Computed values

r2SCAN+rVV10 predicts that MoSnPt3Se10 [P3m1] has a near-Fermi-level density of states (DOS, window half-width ≈ 0.4 eV) of 0.241 states/eV per atom.
r2SCAN+SOC gives Ba2Zn4Al2SiGe [Amm2, no. 38] a near-Fermi-level density of states (DOS, window half-width ≈ 0.4 eV) of 0.316 states/eV per atom and an energy relative to the composition-weighted average of BaZn2AlGe and BaZn2AlSi in their I4mm forms of -1.233 meV per atom.
optPBE-vdW predicts that gallium on the cobalt site (Ga_Co) in FeCoHfSi2 (iron cobalt hafnium silicide) [I-4m2, no. 119] (1 of 5 replaced) has a near-Fermi-level density of states (DOS, window half-width ≈ 0.4 eV) of 0.600 states/eV per atom.
DFT-r2SCAN predicts that orthorhombic MnCoSi [Pnma, no. 62] (under uniaxial strain of -1% in the [010] direction) has a near-Fermi-level density of states (DOS, window half-width ≈ 0.4 eV) of 0.322 states/eV per atom, a spin polarisation near the Fermi level of -15.12 %, a highest spin moment of any atom of 3.408 Bohr magnetons, a strain energy E_s of 0.908 meV per atom and a uniaxial stress (+ tensile, − compressive) of -2.190 GPa. As measured, unstrained MnCoSi (Pnma) has an ordered moment of 2.6 μB (for Mn, 4.2 K, neutron diffraction).
SG4 gives silicon on the gallium site (Si_Ga) in Y-Cu-Ga compound YCu3Ga2 [P6_3/mmc, no. 194] (1 of 12 replaced) a near-Fermi-level density of states (DOS, window half-width ≈ 0.4 eV) of 0.426 states/eV per atom.
DFT-PBEsol predicts that a neutral potassium vacancy defect (Vac_K) in K2MgCoH6 (potassium magnesium cobalt hydride) [P-3, no. 147] (30 atoms/cell) has a near-Fermi-level density of states (DOS, window half-width ≈ 0.4 eV) of 0.226 states/eV per atom.
optB88-vdW predicts that Cu substituting for Mg in Mg2LaZn3 [P6/mmm] (1 in 12) has a near-Fermi-level density of states (DOS, window half-width ≈ 0.4 eV) of 0.477 states/eV per atom.
DFT-r2SCAN gives ScSnTe (scandium tin telluride) [P4/nmm, no. 129] a near-Fermi-level density of states (DOS, window half-width ≈ 0.4 eV) of 0.443 states/eV per atom.
DFT-HSE06 gives a neutral titanium vacancy defect (Vac_Ti) in TiNiSi (titanium nickel silicide) [P-62m, no. 189] (27 atoms/cell) a near-Fermi-level density of states (DOS, window half-width ≈ 0.4 eV) of 0.420 states/eV per atom.
DFT-r2SCAN predicts that the neutral hydrogen interstitial (H_i) in Co-Pd-Cu compound CoPd9Cu2 [P4/mmm, no. 123] (48 atoms/cell) (remark: not the ground state) has a near-Fermi-level density of states (DOS, window half-width ≈ 0.4 eV) of 0.885 states/eV per atom, a spin polarisation near the Fermi level of -20.94 % and a highest spin moment of any atom of 2.349 Bohr magnetons.
PBEsol+SOC predicts that rock-salt GaTe [Fm-3m] has a near-Fermi-level density of states (DOS, window half-width ≈ 0.4 eV) of 0.399 states/eV per atom.
MS-B86bl predicts that a neutral Ba vacancy in BaMg2AgGa [I4mm] (25-atom cell) has a near-Fermi-level density of states (DOS, window half-width ≈ 0.4 eV) of 0.620 states/eV per atom.
DFT-r2SCAN gives the Ta-W-Au compound Ta2WAu [Ama2, no. 40] a near-Fermi-level density of states (DOS, window half-width ≈ 0.4 eV) of 1.022 states/eV per atom and an energy relative to the composition-weighted average of W3Au and Ta3Au in their Pm-3n forms of -7.061 meV per atom.
rVV10 gives zinc on the gold site (Zn_Au) in Ni-Au-In compound Ni4AuIn [F-43m, no. 216] (1 of 4 replaced) (remark: not the ground state; doubtful) a near-Fermi-level density of states (DOS, window half-width ≈ 0.4 eV) of 1.155 states/eV per atom.
rMS-RPBEl predicts that SrAuAl [Pnma] (on the lattice of CaAuAl) has a near-Fermi-level density of states (DOS, window half-width ≈ 0.4 eV) of 0.412 states/eV per atom.
DFT-HSE06 predicts that HfZrCS [P6_3mc, no. 186] has a near-Fermi-level density of states (DOS, window half-width ≈ 0.4 eV) of 0.178 states/eV per atom.
DFT-HSE06 gives Ta4GeSi7 [P4mm] a near-Fermi-level density of states (DOS, window half-width ≈ 0.4 eV) of 0.230 states/eV per atom.
DFT-PBEsol gives the La-Pd-Ni compound LaPd8Ni4 [I4/mmm, no. 139] (remark: doubtful: it relaxed to a cell whose proportions differ from the given one's by over 8%) a near-Fermi-level density of states (DOS, window half-width ≈ 0.4 eV) of 1.313 states/eV per atom, a spin polarisation near the Fermi level of -37.20 % and a highest spin moment of any atom of 0.689 Bohr magnetons.
HSE12 gives the Fe-Co-Ni compound FeCo4Ni8 [C2/m, no. 12] (under 4 GPa) a near-Fermi-level density of states (DOS, window half-width ≈ 0.4 eV) of 0.285 states/eV per atom, a spin polarisation near the Fermi level of -32.91 % and a highest spin moment of any atom of 3.373 Bohr magnetons.
mTASK predicts that the Mn-Sn compound Mn3Sn [P6_3/mmc, no. 194] has a near-Fermi-level density of states (DOS, window half-width ≈ 0.4 eV) of 0.574 states/eV per atom, a spin polarisation near the Fermi level of -37.70 % and a highest spin moment of any atom of 3.531 Bohr magnetons. When it is measured, the ordered moment is 3 μB (for Mn, by neutron diffraction).
DFT-PBEsol gives the Ni-Sn-Pb compound Ni6SnPb [Cmmm, no. 65] a near-Fermi-level density of states (DOS, window half-width ≈ 0.4 eV) of 0.958 states/eV per atom, a G_H of 59.81 GPa, a Hill Young's modulus E_H of 161.5 GPa, a highest phonon frequency at q = 0 for the cell used in the calculation of 260.6 cm⁻¹, an energy relative to the composition-weighted average of Ni3Sn and Ni3Pb in their I4/mmm forms of 2.524 meV per atom and a Poisson's ratio (Hill) of 0.350.
r2SCAN+rVV10+SOC predicts that the Ta-Ti-W-Ir compound Ta3Ti3WIr5 [Cmm2, no. 35] has a near-Fermi-level density of states (DOS, window half-width ≈ 0.4 eV) of 0.611 states/eV per atom.
r2SCAN+rVV10 predicts that the neutral hydrogen interstitial (H_i) in Ca2MnNi4As3 (calcium manganese nickel arsenide) [P-4m2, no. 115] (30 atoms/cell) (remark: not the ground state) has a near-Fermi-level density of states (DOS, window half-width ≈ 0.4 eV) of 0.583 states/eV per atom, a spin polarisation near the Fermi level of 4.95 %, a total magnetization of the cell of 11.84 Bohr magnetons and a highest spin moment of any atom of 3.877 Bohr magnetons.
r2SCAN+rVV10 gives sodium on the titanium site (Na_Ti) (3-fold site) in Ti3AlC2 MAX phase (1 of 24 replaced) a near-Fermi-level density of states (DOS, window half-width ≈ 0.4 eV) of 0.352 states/eV per atom.